Q: What does PET-MAD-S 1.6+D3(BJ) (machine-learned potential) give for rock-salt NaF (Fm-3m, no. 225)?
A: The cell volume per atom is 12 Å3/atom.
Experimentally, it has a volume of 12.49 Å³/atom (341 K, diffraction).

Task: estimate the r²SCAN result for Ca4Mg4Co3H19 (R3m, no. 160).
Answer: computed minimum vertical gap between the valence and conduction bands 1.33 eV

Task: estimate the r²SCAN result for CoZn (P4/mmm, no. 123).
Answer: cell volume per atom 12 Å3/atom

Task: estimate the r²SCAN result for In2GaAlP4 (I-4, no. 82).
Answer: r2SCAN high-frequency relative permittivity 8.96

Task: estimate the LDA result for a sheet of VTe2 (remark: doubtful).
Answer: work function Φ 4.8 eV

Task: estimate the r²SCAN result for YAl2Si2 (P-3m1).
Answer: magnetic moment 0.0 Bohr magnetons per atom

Q: What does r2SCAN+rVV10 give for KTl3(CO3)Cl2 (Pm, no. 6)?
A: The crystal density is 5.93 g/cm3 and the atomization energy per atom is 4.11 eV atom⁻¹.

Task: estimate the PBEsol result for LaThP2 (R-3m, no. 166).
Answer: cell volume per atom 25 Å3/atom

Task: estimate the r²SCAN result for ThFe2B2 (I4/mmm, no. 139).
Answer: crystal density 9.32 g/cm3, energy relative to the most stable decomposition products 52 meV/atom, atomization energy per atom 5.81 eV atom⁻¹ and DOS at EF 0.46 per eV per atom

Q: What does r²SCAN give for TlBaCuS3 (Cmcm, no. 63)?
A: The crystal density is 5.94 g/cm3, the energy relative to the most stable decomposition products is 84 meV/atom and the atomization energy per atom is 3.76 eV atom⁻¹.

Task: estimate the HSE06 result for BiMgI2 (R-3m, no. 166).
Answer: computed band gap 1.0 eV

Task: estimate the r2SCAN+U result for SrFeO3 (R-3m, no. 166).
Answer: cell volume per atom 12 Å3/atom

Q: What does MACE-MPA-0 (machine-learned potential) give for TaWGe4 (P4/mmm, no. 123)?
A: The elastic tensor component C44 is 109.6 GPa, the Poisson's ratio νH in the Hill approximation is 0.239, the vL (polycrystal) is 5.230 km/s, the isotropic aggregate VS is 3.063 km/s and the Debye temperature from elastic wave velocities is 401.4 K.

Task: estimate the r²SCAN result for Nb3PS3 (P63/m).
Answer: cell volume per atom 20 Å3/atom

Q: What does r2SCAN+rVV10 give for a sheet of rhombohedral graphite (C) (R-3m) (2 layers)?
A: The cleaving energy is 0.4 J m-2.

Task: estimate the r2SCAN+rVV10 result for FeGaReO6 (P-421m, no. 113).
Answer: cell volume per atom 10 Å3/atom

Q: What does r²SCAN give for CuWAl6 (P4/mmm, no. 123)?
A: The lowest zone-center optical phonon frequency (negative if imaginary) is 52.42 1/cm.

Task: estimate the r²SCAN result for hcp Y (under biaxial strain of -0.75% in the (11-20) plane).
Answer: electrical resistivity at 300 K 59 uOhm cm
In the lab, unstrained Y (P63/mmc) shows a resistivity of 59.6 μΩ cm (polycrystal, 295 K, handbook value).

Task: estimate the PBEsol result for ordered Ti0.5Zr0.5Ni (Fm-3m, no. 225).
Answer: lowest zone-center optical phonon frequency (negative if imaginary) 43.41 1/cm

Task: estimate the PET-OMAD-S (machine-learned potential) result for ordered Mg0.5Cd0.5Te (P-4m2, no. 115).
Answer: modulus of rigidity (Hill average) 11.12 GPa, E_Hill 30.37 GPa, elastic tensor component C11 56.33 GPa, elastic tensor component C12 23.96 GPa, elastic tensor component C13 33.21 GPa and elastic tensor component C33 45.75 GPa

Task: estimate the LDA result for ordered Ca0.25Ba0.75 (Pm-3m, no. 221).
Answer: cell volume per atom 49 Å3/atom

Task: estimate the r2SCAN+rVV10 result for CaCu3O4 (Cmmm, no. 65).
Answer: modulus of elasticity in shear 49 GPa and Young's modulus 128 GPa

Task: estimate the r2SCAN+rVV10 result for Li2Mg3C9Cl8 (P-3m1, no. 164).
Answer: crystal density 2.19 g/cm3, energy relative to the most stable decomposition products 26 meV/atom, atomization energy per atom 5.30 eV atom⁻¹ and DOS at EF 0.00 per eV per atom

Task: estimate the PET-MAD-S 1.6 (machine-learned potential) result for WMo2 (P-3m1, no. 164) (under biaxial strain of +0.5% in the (0001) plane).
Answer: cell volume per atom 16 Å3/atom

Q: What does r²SCAN give for SrSiOS2 (Cm, no. 8)?
A: The crystal density is 2.68 g/cm3, the energy relative to the most stable decomposition products is 49 meV/atom and the atomization energy per atom is 5.17 eV atom⁻¹.

Task: estimate the r²SCAN result for LiGdIn (P63/mmc, no. 194).
Answer: ΔHf -0.4 eV atom⁻¹

Q: What does PET-MAD-S 1.6+D3(BJ) (machine-learned potential) give for a freestanding sheet of ordered InSe0.5S0.5 (R3m, no. 160) (1 layer thick)?
A: The cleaving energy is 0.3 J m-2.

Q: What does r²SCAN give for B2 RhY?
A: The ΔHf is -0.9 eV atom⁻¹.
In the lab, it shows a formation enthalpy of -152 kJ/mol, or -0.789 eV/atom.

Q: What does PBE give for Fe2F5 (C2/c, no. 15)?
A: The ΔHf is -2.1 eV atom⁻¹.

Q: What does r²SCAN give for W2MoN3 (P-6m2)?
A: The lowest zone-center optical phonon frequency (negative if imaginary) is 84.29 1/cm.

Task: estimate the PBE result for PdAuSn (I4/mmm, no. 139).
Answer: lowest zone-center optical phonon frequency (negative if imaginary) 49.46 1/cm

Task: estimate the r2SCAN+rVV10 result for MgPtTe2Br2 (P-3m1, no. 164).
Answer: cell volume per atom 28 Å3/atom